Computed values

r²SCAN+U run on monoclinic AgCoPdCl6 in Cm (remark: the magnetic order is undecided) finished: largest atomic magnetic moment = 2.65 Bohr magnetons, magnetic energy difference ΔE = E_other − EFM (lowest-energy other order) = 0.0 meV per magnetic atom
r²SCAN run on BaCu3O4 in P4/mmm (remark: the magnetic order is undecided) finished: largest atomic magnetic moment = 0.57 Bohr magnetons, volume magnetization μ0M = 0.00 T, magnitude of the spin polarisation P at the Fermi energy = 0.0 %, magnetic energy difference ΔE = E_other − EFM (lowest-energy other order) = -32 meV per magnetic atom
r²SCAN run on monoclinic Sr2ZrReO6 in C2/m finished: largest atomic magnetic moment = 1.35 Bohr magnetons, volume magnetization μ0M = 0.00 T, magnetic energy difference ΔE = E_other − EFM (lowest-energy other order) = -91.9 meV per magnetic atom
r²SCAN run on tetragonal KBaFe2O6 in P4/mmm finished: largest atomic magnetic moment = 3.04 Bohr magnetons, volume magnetization μ0M = 0.80 T, magnitude of the spin polarisation P at the Fermi energy = 43 %, magnetic energy difference ΔE = E_other − EFM (lowest-energy other order) = 76.9 meV per magnetic atom
r²SCAN+U run on Li2MnBr4 in Cmmm finished: largest atomic magnetic moment = 4.57 Bohr magnetons, volume magnetization μ0M = 0.00 T, magnetic energy difference ΔE = E_other − EFM (lowest-energy other order) = -1 meV per magnetic atom
r²SCAN+U run on monoclinic Li2CrF4 in C2/m finished: largest atomic magnetic moment = 2.84 Bohr magnetons, volume magnetization μ0M = 0.00 T, magnetic energy difference ΔE = E_other − EFM (lowest-energy other order) = -276 meV per magnetic atom
r²SCAN run on monoclinic CrS in C2/c finished: largest atomic magnetic moment = 3.31 Bohr magnetons, volume magnetization μ0M = 0.00 T, magnetic energy difference ΔE = E_other − EFM (lowest-energy other order) = -104 meV per magnetic atom [experimental value: ordered moment = 3.4 μB (for Cr, 77 K)]
r²SCAN run on double perovskite Sr2InOsO6 finished: largest atomic magnetic moment = 1.38 Bohr magnetons, volume magnetization μ0M = 0.00 T, magnetic energy difference ΔE = E_other − EFM (lowest-energy other order) = -16 meV per magnetic atom [experimental value: ordered moment = 1.77 μB (for Os, by neutron diffraction)]
r²SCAN run on monoclinic PrCoAs2 in P21/m (remark: 4f moments left out) finished: largest atomic magnetic moment = 1.08 Bohr magnetons, volume magnetization μ0M = 0.00 T, magnitude of the spin polarisation P at the Fermi energy = 0.0 %, magnetic energy difference ΔE = E_other − EFM (lowest-energy other order) = -11 meV per magnetic atom
GGA-PBE run on Mn2CoGa in P4/mmm finished: largest atomic magnetic moment = 3.01 Bohr magnetons, volume magnetization μ0M = 1.75 T, magnitude of the spin polarisation P at the Fermi energy = 9 %, magnetic energy difference ΔE = E_other − EFM (lowest-energy other order) = 60 meV per magnetic atom [experimental value: Mn2CoGa (F-43m): saturation moment per atom = 0.5125 μB (polycrystal, 5 K, SQUID VSM magnetisation)]
r²SCAN run on tetragonal K2Np3O10 in I4/mmm finished: largest atomic magnetic moment = 1.00 Bohr magnetons, volume magnetization μ0M = 0.00 T, magnetic energy difference ΔE = E_other − EFM (lowest-energy other order) = -16.9 meV per magnetic atom
GGA-PBE run on tetragonal GdCoSi3 in I4mm finished: largest atomic magnetic moment = 6.90 Bohr magnetons, volume magnetization μ0M = 0.00 T, magnitude of the spin polarisation P at the Fermi energy = 0.0 %, magnetic energy difference ΔE = E_other − EFM (lowest-energy other order) = -1 meV per magnetic atom
r²SCAN run on orthorhombic NaRuO3 in Pnna finished: largest atomic magnetic moment = 1.25 Bohr magnetons, volume magnetization μ0M = 0.00 T, magnetic energy difference ΔE = E_other − EFM (lowest-energy other order) = -265.1 meV per magnetic atom
r²SCAN+rVV10 run on hexagonal Li2EuBe2Ge2 in P63/mmc (remark: the magnetic order is undecided) finished: largest atomic magnetic moment = 6.75 Bohr magnetons, volume magnetization μ0M = 0.00 T, magnitude of the spin polarisation P at the Fermi energy = 0.0 %, magnetic energy difference ΔE = E_other − EFM (lowest-energy other order) = -1 meV per magnetic atom
r²SCAN run on tetragonal CeCo4B4 in P42/nmc finished: largest atomic magnetic moment = 0.83 Bohr magnetons, volume magnetization μ0M = 0.00 T, magnitude of the spin polarisation P at the Fermi energy = 0.0 %, magnetic energy difference ΔE = E_other − EFM (lowest-energy other order) = -13 meV per magnetic atom
r²SCAN run on monoclinic LaTiOsO6 in C2/m finished: largest atomic magnetic moment = 1.18 Bohr magnetons, volume magnetization μ0M = 0.00 T, magnetic energy difference ΔE = E_other − EFM (lowest-energy other order) = -110 meV per magnetic atom
r²SCAN run on hexagonal SrAgGe in P63/mmc finished: largest atomic magnetic moment = 0.13 Bohr magnetons, volume magnetization μ0M = 0.07 T, magnitude of the spin polarisation P at the Fermi energy = 54 %, magnetic energy difference ΔE = E_other − EFM (lowest-energy other order) = 13 meV per magnetic atom
r²SCAN+U run on Fe2VF6 in P42/mnm finished: largest atomic magnetic moment = 3.46 Bohr magnetons, volume magnetization μ0M = 0.00 T, magnetic energy difference ΔE = E_other − EFM (lowest-energy other order) = -19 meV per magnetic atom
r²SCAN run on Y2Co15Zn2 in R-3m finished: largest atomic magnetic moment = 1.90 Bohr magnetons, volume magnetization μ0M = 1.19 T, magnitude of the spin polarisation P at the Fermi energy = 58 %
r²SCAN run on monoclinic Ba2CuTeO6 in C2/m finished: largest atomic magnetic moment = 0.64 Bohr magnetons, volume magnetization μ0M = 0.00 T, magnetic energy difference ΔE = E_other − EFM (lowest-energy other order) = -13 meV per magnetic atom
r²SCAN+rVV10 run on tetragonal BaLaSb in I4/mmm (remark: the magnetic order is undecided) finished: largest atomic magnetic moment = 0.37 Bohr magnetons, volume magnetization μ0M = 0.08 T, magnitude of the spin polarisation P at the Fermi energy = 38 %, magnetic energy difference ΔE = E_other − EFM (lowest-energy other order) = 1 meV per magnetic atom
r²SCAN+U+rVV10 run on cubic CaFe2O4 in Fd-3m finished: largest atomic magnetic moment = 4.02 Bohr magnetons, volume magnetization μ0M = 0.00 T, magnetic energy difference ΔE = E_other − EFM (lowest-energy other order) = -18 meV per magnetic atom [experimental value: CaFe2O4 (Pnma): ordered moment = 4 μB (for Fe, 4.2 K)]
r²SCAN run on cubic Li3U4O12 in Im-3 (remark: the magnetic order is undecided) finished: largest atomic magnetic moment = 0.67 Bohr magnetons, volume magnetization μ0M = 0.14 T, magnitude of the spin polarisation P at the Fermi energy = 100 %, magnetic energy difference ΔE = E_other − EFM (lowest-energy other order) = 0.0 meV per magnetic atom
r²SCAN run on tetragonal NiPt5Be in P4/mmm finished: largest atomic magnetic moment = 1.02 Bohr magnetons, volume magnetization μ0M = 0.00 T, magnitude of the spin polarisation P at the Fermi energy = 0.0 %, magnetic energy difference ΔE = E_other − EFM (lowest-energy other order) = -32 meV per magnetic atom
r²SCAN run on NpB6 in Pm-3m finished: largest atomic magnetic moment = 3.79 Bohr magnetons, volume magnetization μ0M = 0.00 T, magnitude of the spin polarisation P at the Fermi energy = 0.0 %, magnetic energy difference ΔE = E_other − EFM (lowest-energy other order) = -252 meV per magnetic atom
r²SCAN run on hexagonal SmHg2 in P6/mmm (remark: 4f moments left out; the magnetic order is undecided) finished: largest atomic magnetic moment = 0.12 Bohr magnetons, volume magnetization μ0M = 0.03 T, magnitude of the spin polarisation P at the Fermi energy = 24 %, magnetic energy difference ΔE = E_other − EFM (lowest-energy other order) = 3.7 meV per magnetic atom
r²SCAN+U+rVV10 run on orthorhombic K2CuMnCl6 in Cmc21 finished: largest atomic magnetic moment = 4.32 Bohr magnetons, volume magnetization μ0M = 0.20 T, magnitude of the spin polarisation P at the Fermi energy = 100 %, magnetic energy difference ΔE = E_other − EFM (lowest-energy other order) = 13 meV per magnetic atom
r²SCAN run on YThV2Si2 in P4mm finished: largest atomic magnetic moment = 0.20 Bohr magnetons, volume magnetization μ0M = 0.00 T, magnitude of the spin polarisation P at the Fermi energy = 0.0 %, magnetic energy difference ΔE = E_other − EFM (lowest-energy other order) = -5.4 meV per magnetic atom
r²SCAN run on monoclinic AgSnF8 in C2/m finished: largest atomic magnetic moment = 0.44 Bohr magnetons, volume magnetization μ0M = 0.00 T, magnetic energy difference ΔE = E_other − EFM (lowest-energy other order) = -4.3 meV per magnetic atom
GGA-PBE run on La2MnTiO6 in P21/c finished: largest atomic magnetic moment = 3.98 Bohr magnetons, volume magnetization μ0M = 0.00 T, magnetic energy difference ΔE = E_other − EFM (lowest-energy other order) = -15 meV per magnetic atom
GGA-PBE run on 2H-BaMnO3 in P63/mmc finished: largest atomic magnetic moment = 2.20 Bohr magnetons, volume magnetization μ0M = 0.00 T, magnetic energy difference ΔE = E_other − EFM (lowest-energy other order) = -235 meV per magnetic atom [experimental value: ordered moment = 1.31 μB (for Mn, 1.7 K, neutron powder diffraction)]
r²SCAN run on orthorhombic HfMn6Ir6 in Cmmm finished: largest atomic magnetic moment = 3.72 Bohr magnetons, volume magnetization μ0M = 0.00 T, magnitude of the spin polarisation P at the Fermi energy = 0.0 %, magnetic energy difference ΔE = E_other − EFM (lowest-energy other order) = -417 meV per magnetic atom